Calculated properties

CuZn(110) deposited on rutile-structured TiO2(101) / r²SCAN+rVV10 (remark: this method failed a lab check: a work of adhesion's change between two substrates) / work of separation 0.94 J/m² / adhesion energy Wad (capped at twice the metal's surface energy) 0.94 J/m² / contact angle θ 115 °
tetragonal TaNi2(112)/tetragonal HgCdTe2(001) [zincblende (100)] interface / r²SCAN+rVV10 / shortest distance across the interface 2.55 Å / interfacial dipole energy -0.31 eV
RuMoCr2 [R-3m] / AM05 / DOS near EF (about ±0.4 eV) 1.584 states/eV per atom
In3AuPt2Y3 [P-62m] / r2SCAN meta-GGA / incompressibility 104 GPa
monoclinic BiBaO3 [C2/m], +2% biaxial strain in the (001) plane, other dimensions held / r2SCAN meta-GGA (remark: without LO-TO splitting) / highest Γ-point phonon frequency 485 cm⁻¹; vs expt.: unstrained BiBaO3 (breathing-distorted perovskite, C2/m): highest zone-centre phonon = 565 cm⁻¹ (Raman scattering)
SnTa2O6 [C2/c], at 300 K / r2SCAN meta-GGA / median phonon MFP for thermal transport 19 nm / median speed of heat-carrying phonons 2.5 km/s / τ_median of heat-conducting phonons 7.7 ps
Lu2Ru0.5Ti1.5O7 [Fd-3m], random alloy / r2SCAN meta-GGA / crystal density 7.71 g/cm^3
AgPt7Sb2 [I4/mmm] / Eliashberg theory (on r²SCAN's linear response, with PBEsol's spin-orbit correction) / r2SCAN electronic specific heat coefficient γ, including any spin-orbit correction 15.12 mJ/(mol K²) / anisotropic Eliashberg Tc with the r2SCAN functional (incl. SOC correction, if any) 0.0 K / electron-phonon mass enhancement parameter λ at the r2SCAN level, after any spin-orbit coupling correction 0.32 / superconducting critical temperature Tc (isotropic Migdal–Eliashberg, r2SCAN, with any spin–orbit coupling correction) 0.0 K / λ × mean-squared phonon energy 47 meV² / logarithmic moment ω_log of the Eliashberg spectral function at the r2SCAN level, after any spin-orbit correction 10.0 meV
RbSb2Br7 [P-1] / r²SCAN+rVV10 / number of 4p electrons per rubidium atom in filled states 6.0 / Rb 4p-band center vs. VBM (occupied states) -9.74 eV / number of 5s electrons per antimony atom in filled states 1.9 / Sb 5s-band center vs. VBM (occupied states) -7.49 eV / number of 5p electrons per antimony atom in filled states 2.2 / number of 4p electrons per bromine atom in filled states 5.4
MgGeO3 [Pbca], interstitial Mg, in the growth that favours it most / r²SCAN with HSE06 band edges / charge-state +2 formation energy (EF at the VB maximum) -3.78 eV / charge-state 0 formation energy (EF at the VB maximum) 4.24 eV
Al2Ga2Eu [I4/mmm] / r2SCAN meta-GGA / reflectance at 450 nm 59 % / reflectance at 550 nm 55 % / reflectance at 633 nm 50 % / reflectance at 650 nm 50 %
(02-21) Al2NbTi3 surface [P-3m1] / DFT (PBEsol) / workfunction 3.74 eV
cubic Rh2P(110)/orthorhombic BaTiO3(010) interface / r²SCAN+rVV10 / shortest distance across the interface 2.04 Å / interfacial dipole energy 0.87 eV
cubic ScAl3(111)/orthorhombic GeSe(100) interface / r²SCAN+rVV10 (remark: this method failed a lab check: work of separation) / work of separation 0.85 J/m²
AuSb3S [P21/m] / r²SCAN+rVV10 / L* (CIELAB colour) 86 / colour parameter a* 1 / b* (CIELAB color) 0.00 / chroma C* 1
MgPd on diamond(111) / r²SCAN with HSE06 band edges (remark: this method failed its lab check) / Schottky barrier Φn 4.08 eV / Schottky barrier Φp 1.22 eV
AuPd5 [C2/m] / r2SCAN meta-GGA / bare plasma frequency ωpl 5.69 eV / rms band velocity at the Fermi level 3.94 ×10⁵ m/s / figure of merit ρ0λ 8.15 ×10⁻¹⁶ Ω m² / lowest Drude plasma frequency 5.47 eV / Drude plasma energy (maximum over directions) 5.80 eV / ρλ along the most favorable axis 7.58 ×10⁻¹⁶ Ω m²
Hf2NiAl3 [P63/mmc] / r2SCAN meta-GGA / L* (CIELAB colour) 77 / colour parameter a* -2 / b* (CIELAB color) 2 / chroma C* 3
IrMnLaGe2 [I-4m2] / r2SCAN meta-GGA / mean atomic volume 18.8 Å3/atom
AgTmSe2 [P2_12_12_1], Ag_i defect, in the growth that favours it most / r²SCAN with HSE06 band edges / ΔHf (EF = E_VBM + Eg/2) 0.82 eV
SnAlAg2 [P4/mmm], Sn-119 Moessbauer spectrometry / r2SCAN meta-GGA / Sn isomer shift relative to CaSnO3 or SnO2 2.69 mm/s / Sn quadrupole splitting -0.78 mm/s / Vzz(Sn) 9.38 ×10²¹ V/m² / electric field gradient asymmetry η at the tin nucleus 0.00
Sr3CrNb2O9 [P-3m1] / r²SCAN+U / single-crystal elastic constant C11 311 GPa / single-crystal elastic constant C12 110 GPa / single-crystal elastic constant C13 123 GPa / single-crystal elastic constant C33 300 GPa / single-crystal elastic constant C44 114 GPa / single-crystal elastic constant C14 -17.9 GPa
BiCa [P6_3/mmc], -0.8% biaxial strain in the (0001) plane / r2SCAN meta-GGA (remark: doubtful) / energy difference ΔE with respect to the unstrained lattice 1.169 meV atom⁻¹
Ti2O9P2 [P-1] / r2SCAN meta-GGA / mean atomic volume 15.3 Å3/atom; vs expt.: volume = 14.88 Å³/atom (diffraction)